* L12 LaPb3: r2SCAN mean linear thermal expansivity at 300 K 19.24 ×10⁻⁶ K⁻¹, Grüneisen constant γ at 300 K 2.198, isobaric heat capacity Cp at T = 300 K 104.32 J/(mol K), entropy at 298.15 K 222.12 J/(mol K); vs observed: linear thermal expansion coefficient 17.7 10⁻⁶/K (298 K, thermal expansion measured between 77 and 900 K)
* Sc2V3Si4 (P21/c): r2SCAN distance to the convex hull 0.0 meV atom⁻¹, energy of cohesion 5.30 eV/atom, density of states at the Fermi level 0.45 per eV per atom, unenhanced Sommerfeld coefficient γ 9.54 mJ/(mol K²), D_calc 4.42 g/cc
* BaCu3O4 (Cmmm), +0.75% uniaxial strain along [001]: PBEsol+DMFT Sommerfeld coefficient γ 24.800 mJ/(mol K²)
* HfZrPd2Ge4 (P4mm): PBEsol+DMFT Sommerfeld coefficient γ 10.496 mJ/(mol K²)
* TaNbSi2N6 (C2/c): PET-MAD, harmonic, on a structure that the potential relaxed and DFT didn't MLIP ratio of the top to the bottom of the first phonon gap (1 if gapless) 1.03, MLIP zero-point energy E_ZPE 92.5 meV atom⁻¹, S_vib (298 K, MLIP) 141 J/(mol K)
* Co3Pt (Pm-3m): PBEsol+DMFT Sommerfeld coefficient γ 61.32 mJ/(mol K²)
* Y3Cu6Ga5 (Immm): r2SCAN distance to the convex hull 10 meV atom⁻¹, energy of cohesion 4.03 eV/atom, density of states at the Fermi level 0.47 per eV per atom, unenhanced Sommerfeld coefficient γ 15.7 mJ/(mol K²), D_calc 7.18 g/cc
* TiNbSnN (P-6m2): r2SCAN distance to the convex hull 132 meV atom⁻¹, energy of cohesion 5.72 eV/atom, density of states at the Fermi level 0.43 per eV per atom, unenhanced Sommerfeld coefficient γ 4.04 mJ/(mol K²), D_calc 7.58 g/cc, SOC-corrected formation energy -0.924 eV/atom